calcium platinum silicide Ca$_{2}$Pt$_{2}$Si (space group C2/c) / DFT (PBEsol) / density: 8.18 g/cm³ / states at Fermi level: 0.46 per eV per atom
Ti3Nb4Sn (space group Im-3m) / DFT (PBE) / density: 7.28 g/cm³ / cohesive energy: 5.85 eV/atom / states at Fermi level: 1.56 per eV per atom
Li$_{6}$BiH$_{2}$I (space group P6$_{3}$/mmc) / r2SCAN+rVV10 / density: 4.04 g/cm³ / energy above competing phases: 49 meV/atom / cohesive energy: 2.50 eV/atom
LiHfRhSn (space group F-43m) / r2SCAN meta-GGA / density: 10.28 g/cm³ / energy above competing phases: -82 meV/atom / cohesive energy: 4.93 eV/atom
silver scandium fluoride AgScF$_{6}$ (space group P-1) / r2SCAN+rVV10 / density: 4.16 g/cm³ / cohesive energy: 4.22 eV/atom
Au2ReBr2Cl4 (space group P21212) / r2SCAN+rVV10 / density: 6.49 g/cm³ / energy above competing phases: 48 meV/atom / cohesive energy: 3.15 eV/atom / states at Fermi level: 0.16 per eV per atom
Na-Tl-In-Ga compound Na$_{5}$TlIn$_{2}$Ga$_{2}$ (space group I-4) / r2SCAN meta-GGA / density: 4.80 g/cm³ / energy above competing phases: 83 meV/atom / cohesive energy: 1.92 eV/atom / states at Fermi level: 0.26 per eV per atom
IrTeI (space group P3m1) / rev-vdW-DF2 / density: 9.00 g/cm³ / energy above competing phases: 67 meV/atom
copper bromide CuBr$_{2}$ (space group P2$_{1}$/c) / r2SCAN+rVV10 / density: 5.14 g/cm³ / cohesive energy: 2.76 eV/atom; vs measured: CuBr2 (C2/m): cohesive energy 2.27 eV per atom (heats of formation); CuBr2 (monoclinic, C2/m): density 4.77 g/cm³ (298 K)
titanium molybdenum antimonide Ti$_{5}$MoSb$_{2}$ (space group I4/mcm) / r2SCAN meta-GGA / density: 6.63 g/cm³ / energy above competing phases: 63 meV/atom / cohesive energy: 4.65 eV/atom / states at Fermi level: 0.64 per eV per atom
Pb2MgWO6 (space group Fm-3m) / r2SCAN meta-GGA / density: 9.43 g/cm³ / energy above competing phases: 13 meV/atom / cohesive energy: 5.31 eV/atom; vs measured: Pb2MgWO6 (C2221): density 9190 kg/m³
cesium potassium zirconium fluoride CsKZrF$_{6}$ (space group F-43m) / r2SCAN meta-GGA / density: 3.16 g/cm³ / energy above competing phases: 34 meV/atom / cohesive energy: 5.05 eV/atom
sodium strontium arsenide NaSrAs (space group Pnma) / r2SCAN+rVV10 / density: 3.84 g/cm³ / energy above competing phases: 8 meV/atom / cohesive energy: 3.11 eV/atom
BaNiSb2 (space group Pmma) / r2SCAN meta-GGA / density: 5.81 g/cm³ / energy above competing phases: 169 meV/atom / cohesive energy: 3.52 eV/atom / states at Fermi level: 0.04 per eV per atom
potassium titanium nickel hydride K$_{2}$TiNiH$_{6}$ (space group P4/mmm) / r2SCAN+rVV10 / density: 2.82 g/cm³ / energy above competing phases: 232 meV/atom / cohesive energy: 2.71 eV/atom / states at Fermi level: 0.17 per eV per atom
Ta-Co-Ga compound TaCoGa$_{8}$ (space group Pm-3m) / r2SCAN meta-GGA / density: 7.12 g/cm³ / energy above competing phases: 42 meV/atom / cohesive energy: 3.66 eV/atom / states at Fermi level: 0.21 per eV per atom
NaPF$_{6}$ (space group Cmc2$_{1}$) / r2SCAN meta-GGA / density: 2.84 g/cm³ / energy above competing phases: 21 meV/atom / cohesive energy: 4.16 eV/atom; vs measured: NaPF6 (Fm-3m): density 2.369 g/cm³ (298 K)
Li$_{5}$ON (space group P-6m2) / r2SCAN meta-GGA / density: 1.35 g/cm³ / energy above competing phases: 144 meV/atom / cohesive energy: 3.18 eV/atom
VWCS (space group R3m) / r2SCAN meta-GGA / density: 9.411 g/cm³ / mean distance to the nearest neighbour: 2.189 Å / lattice constant a: 3.162 Å / lattice constant c: 17.04 Å / mean distance from the S site to its 6 nearest neighbours: 2.593 Å
half-Heusler ScPtSb / DFT (PBEsol) / density: 9.552 g/cm³ / mean distance to the nearest neighbour: 2.734 Å / lattice constant a: 6.313 Å / mean distance from the Pt site to its 8 nearest neighbours: 2.734 Å; vs measured: a = 6.312 Å (powder)
zirconium tungsten carbide ZrWC$_{2}$ (space group P6$_{3}$/mmc) / r2SCAN meta-GGA / density: 10.76 g/cm³ / cohesive energy: 7.73 eV/atom / states at Fermi level: 0.091 per eV per atom
LiHCl$_{2}$ (space group Cm) / optB86b-vdW / density: 1.69 g/cm³ / energy above competing phases: 35 meV/atom
CaLaY$_{3}$Si$_{3}$O$_{13}$ (space group P6$_{3}$) / r2SCAN meta-GGA / density: 4.65 g/cm³ / cohesive energy: 6.87 eV/atom
Ni$_{12}$B$_{6}$Sb (space group R-3m) / DFT (PBE) / density: 7.65 g/cm³ / energy above competing phases: 92 meV/atom / cohesive energy: 5.31 eV/atom / states at Fermi level: 0.67 per eV per atom